We ran DFT-r2SCAN on BaSiB₂O₆ (space group P1) and found that its ΔE_f is -2.92 eV atom⁻¹.
When CrLuO₄ (space group I4₁/a) is calculated with DFT-r2SCAN, the ΔE_f is -2.79 eV atom⁻¹.
We ran DFT-r2SCAN on BaMg3ThN4 (space group R-3m) and found that its ΔE_f is -1.01 eV atom⁻¹.
When VNbO₅ (space group Pna2₁) is calculated with DFT-HSE06, the ΔE_f is -2.61 eV atom⁻¹.
When Rb₆Po₂S (space group Pnma) is calculated with r²SCAN+rVV10, the ΔE_f is -1.11 eV atom⁻¹.
When ordered Hf₀.₂₅Ti₀.₇₅N (space group P4/mmm) is calculated with SevenNet-0 (machine-learned potential), the ΔE_f is -1.79 eV atom⁻¹.
We ran DFT-HSE06 on BiPbHg₂Sr₂ (space group P3m1) and found that its ΔE_f is -0.56 eV atom⁻¹.
We ran r²SCAN+rVV10 on ordered Cs₀.₅Na₀.₅AuS (space group Cmme) and found that its ΔE_f is -0.74 eV atom⁻¹.
We ran r²SCAN+U on beta-CoCsO₂ and found that its ΔE_f is -1.41 eV atom⁻¹.
When Lu2SnO2 (space group I4/mmm) is calculated with r²SCAN+rVV10, the ΔE_f is -2.78 eV atom⁻¹.
When TlRhSn2S6 (space group C2/m) is calculated with r²SCAN+rVV10, the ΔE_f is -0.60 eV atom⁻¹.
When IrOs₂CoRe₄ (space group Amm2) is calculated with DFT-r2SCAN, the ΔE_f is -0.13 eV atom⁻¹.
When CeKIO₆ (space group P312) is calculated with r²SCAN+rVV10, the ΔE_f is -1.72 eV atom⁻¹.
When Li2LaGa2 (space group I4/mmm) is calculated with DFT-r2SCAN, the ΔE_f is -0.41 eV atom⁻¹.
When NaLaGeI6 (space group P312) is calculated with r²SCAN+rVV10, the ΔE_f is -1.19 eV atom⁻¹.
We ran DFT-r2SCAN on Ga₂La (space group P6/mmm) and found that its ΔE_f is -0.82 eV atom⁻¹. Experimentally, Ga2La (P6/mmm) has a formation enthalpy of -207 kJ/mol (298.15 K, liquid gallium solution calorimetry).
We ran DFT-PBE on VCrO₃ (space group R3c) and found that its ΔE_f is -2.11 eV atom⁻¹.
When Ca2CoRhH6 (space group Fm-3m) is calculated with DFT-r2SCAN, the ΔE_f is -0.55 eV atom⁻¹.
We ran DFT-PBE on YC₄ (space group Pbam) and found that its ΔE_f is 0.13 eV atom⁻¹.
We ran r²SCAN+rVV10 on Co₂Cs₈S₅I₃ (space group Cm) and found that its ΔE_f is -1.24 eV atom⁻¹.
When ZnRbCsBrCl₃ (space group Pnma) is calculated with DFT-r2SCAN, the ΔE_f is -1.89 eV atom⁻¹.
We ran DFT (LDA) on Al₂RuLi (space group Fm3̄m) and found that its ΔE_f is -0.51 eV atom⁻¹.
We ran DFT-PBE on gaspéite (nickel(II) carbonate) and found that its ΔE_f is -1.10 eV atom⁻¹. In experiments on it, the formation enthalpy is -713.5 kJ/mol (powder, 298.15 K, thermodynamic analysis of solubility measurements).
When Rh₂LiGe (space group Fm3̄m) is calculated with DFT-r2SCAN, the ΔE_f is -0.67 eV atom⁻¹.
When zinc telluride (space group R3m) is calculated with DFT-r2SCAN, the ΔE_f is -0.56 eV atom⁻¹. In the lab, ZnTe (F-43m) shows a formation enthalpy of -28.1 kcal/mol (298 K).
When chalcopyrite copper aluminum telluride is calculated with r²SCAN+rVV10, the ΔE_f is -0.40 eV atom⁻¹.
When AuLiO₂ (space group C2/m) is calculated with DFT-r2SCAN, the ΔE_f is -0.57 eV atom⁻¹.
We ran DFT-r2SCAN on La₃H₂S₂ (space group R3̄m) and found that its ΔE_f is -1.71 eV atom⁻¹.
When TiNbCSe (space group P-3m1) is calculated with DFT-PBE, the ΔE_f is -0.87 eV atom⁻¹.
When CuCsTe (space group P6₃/mmc) is calculated with r²SCAN+rVV10, the ΔE_f is -0.69 eV atom⁻¹.
When AlBe₂Re₃ (space group P4/mmm) is calculated with DFT-r2SCAN, the ΔE_f is 0.08 eV atom⁻¹.
When RhTcSrSi₂ (space group P4/nmm) is calculated with DFT-PBEsol, the ΔE_f is -0.67 eV atom⁻¹.